| Compound | Symmetry | System | lab value | Method | Remark | Result |
|---|---|---|---|---|---|---|
| silver chromium chloride (AgCrCl6) | C2/m, No. 12 | - | - | HSE06 hybrid DFT | - | calculated spin-resolved band gap (one channel) 1.16 eV |
| CO2-III | - | +2.25% equibiaxial strain in (010), other strain components zero | CO2 (alpha-CO2 (cubic), Pa-3): highest zone-centre phonon = 2344 cm⁻¹ (film, 65 K, infrared transmission spectroscopy) | r²SCAN+D3(BJ) | without LO-TO splitting | ω_max(Γ) 2388 cm^-1 |
| CaUSbO2 | I4mm | - | - | r2SCAN meta-GGA | - | formation energy from the elements -2.62 eV per atom |
| yttrium arsenide (Y4As3) | R-3m, No. 166 | - | - | r²SCAN+rVV10 | - | E_exfol 112.9 meV Å⁻²; exfoliation energy 231 meV atom⁻¹; monolayer DOS at EF 0.29 per eV per atom; Φ_monolayer 3.35 eV; single-layer thickness (outermost atoms, center to center) 9.77 Å |
| H4O4P2Zn | Pmma, No. 51 | neutral missing hydrogen atom (site 1 of 2), calculated in a cell of 44 atoms | - | HSE03 | - | calculated largest energy gap near the Fermi level 2.623 eV; calculated HOMO-LUMO energy gap ΔEHL 2.623 eV; total spin magnetic moment of the cell 1 μ_B; largest atomic spin magnetic moment 0.106 μ_B |
| intermetallic FeSn | P6/mmm, No. 191 | lattice parameters set to FeGe values | - | TM | - | magnetic moment 0.66 μ_B/atom |
| AlN | F-43m | - | AlN (F-43m): smallest direct gap = 5.93 eV (film, spectroscopic ellipsometry); AlN (P63mc): density = 3.3 g/cm³ (ceramic, AlN > 97%) | HSE06+D3 | - | calculated direct band gap 5.80 eV; mass per unit volume 3.35 g/cc; E_hull (compound itself excluded from the hull) 27 meV atom⁻¹ |
| intermetallic Zr6Co23 | Fm-3m, No. 225 | - | - | r2SCAN meta-GGA | - | zz component of the Zr electric-field-gradient tensor in its principal axis system 5.70 ×10²¹ V/m²; quadrupole asymmetry parameter for zirconium 0.00; magnitude of the Zr quadrupole coupling constant 24.2 MHz; highest nuclear quadrupole resonance frequency of zirconium 7.27 MHz |
| chromium tantalum fluoride (CrTaF6) | Fm-3m, No. 225 | - | - | r²SCAN+U | - | magnetic moment 0.00 μ_B/atom |
| GeMgO3 | P2_1/m, No. 11 | - | GeMgO3 (ilmenite, R-3): bulk modulus = 195 GPa (diamond-anvil powder XRD) | r²SCAN+rVV10 | - | dE_g/dP 1.8 meV/GPa; calculated volume deformation potential of the band gap aV -0.10 eV; calculated logarithmic volume derivative of the minimum direct bandgap 0.69 eV; inverse volume compressibility 54.0 GPa |
| potassium aluminum oxide (K3Al11O18) | C2, No. 5 | - | - | r²SCAN+rVV10 | - | formation energy from the elements -3.12 eV per atom |
| C54 Si2Ti | - | - | - | r2SCAN meta-GGA | - | vibrational contribution to the free energy at 50 K 52 meV atom⁻¹; vibrational contribution to the free energy at 100 K 51 meV atom⁻¹; vibrational contribution to the free energy at 200 K 43 meV atom⁻¹; vibrational contribution to the free energy at 298 K 26 meV atom⁻¹; vibrational contribution to the free energy at 600 K -65 meV atom⁻¹; vibrational contribution to the free energy at 1000 K -244 meV atom⁻¹ |
| L21 Au2InLu | - | - | volume = 19.84 Å³/atom (diffraction) | r2SCAN meta-GGA | - | volume 20.2 Å³ per atom |
| strontium thorium nitride (SrThN2) | R-3m, No. 166 | - | - | r2SCAN meta-GGA | - | energy released on reaction with solid magnesium 0.03 eV per Mg atom; first-stage gravimetric Mg uptake capacity 33.8 % |
| CaAg2 | Imma | - | - | r²SCAN+rVV10 | - | mass per unit volume 6.27 g/cc; E_hull (compound itself excluded from the hull) -22 meV atom⁻¹; atomisation energy per atom 3.10 eV per atom; D(EF) 0.36 per eV per atom |
| Ca2GeLaN | P4/mmm, No. 123 | - | - | r2SCAN meta-GGA | - | mean Bader basin volume V_Bader of Ca 14.5 Å^3; mean Bader basin volume V_Bader of La 23.5 Å^3; mean Bader basin volume V_Bader of Ge 45.7 Å^3; mean Bader basin volume V_Bader of N 17.4 Å^3 |
| intermetallic BaSr2Au6 | P6/mmm, No. 191 | - | - | r2SCAN meta-GGA | - | worst-axis resistivity scaling figure of merit ρ0 × λ 33.5 ×10⁻¹⁶ Ω m² |
| BiCoFeO5 | Pbam | - | - | r²SCAN+U | - | Bi 6s partial density of states at the Fermi level per eV per Bi atom 0.19; Bi 6p partial density of states at the Fermi level per eV per Bi atom 0.027; Co 3d partial density of states at the Fermi level per eV per Co atom 0.16; Fe 3d partial density of states at the Fermi level per eV per Fe atom 0.096; O 2p partial density of states at the Fermi level per eV per O atom 0.17 |
| ZrMoSe4 | Pmmn | - | - | rVV10 | - | volume 23.4 Å³ per atom |
| elpasolite CrF6NaRb2 | - | temperature: 300 K | - | r²SCAN+U | - | 3rd-order/2nd-order force ratio in percent for thermal displacements with classical statistics 21; four-phonon share of heat-carrying phonon scattering in per cent 20; percentage contribution of tunneling to thermal conductivity 8 |
| praseodymium silver antimonide (PrAgSb2) | P4/nmm, No. 129 | - | - | r²SCAN+rVV10 | - | elastic stiffness constant C11 126 GPa; elastic stiffness constant C12 59.6 GPa; elastic stiffness constant C13 48.8 GPa; elastic stiffness constant C33 89.5 GPa; elastic stiffness constant C44 33.4 GPa; elastic stiffness constant C66 54.0 GPa |
| intermetallic TiMo4 | R-3m, No. 166 | - | - | r2SCAN meta-GGA | - | Ti 3d electron count per atom (filled states) 2.8; EF-referenced center of mass of the occupied Ti 3d partial DOS -1.79 eV; Mo 4d electron count per atom (filled states) 5.2; EF-referenced center of mass of the occupied Mo 4d partial DOS -2.44 eV |
| Pt(PO4)(OH) | P-1 | - | - | r2SCAN meta-GGA | - | effective hole mass 28° away from the [110] direction 1.3 m0; effective hole mass 11° away from the [1−10] direction 3.7 m0; hole eff. mass (12° from c) 10 m0 |
| (MnxCa1−x)2SiO4 (x = 0.25) | Pnma, No. 62 | chemically disordered alloy | - | r²SCAN+U | - | mass per unit volume 3.24 g/cc |